DFT results

## TlMnO3 in C2/c
r2SCAN+U results
total magnetic moment per atom: 0.00 μ_B/atom

## Heusler ScCu2In
LDA+U results
volume: 15.2 Å3/atom
observed: volume 16.09 Å³/atom (diffraction)

## VP4 (vanadium tetraphosphide) in C2/c
r2SCAN results
NN P–P separation: 2.18 Å
NN V–P separation: 2.37 Å

## PdH2S4O14 in P2_1/c
HSE06 results
computed band gap energy E_g of the free-standing monolayer: 3.42 eV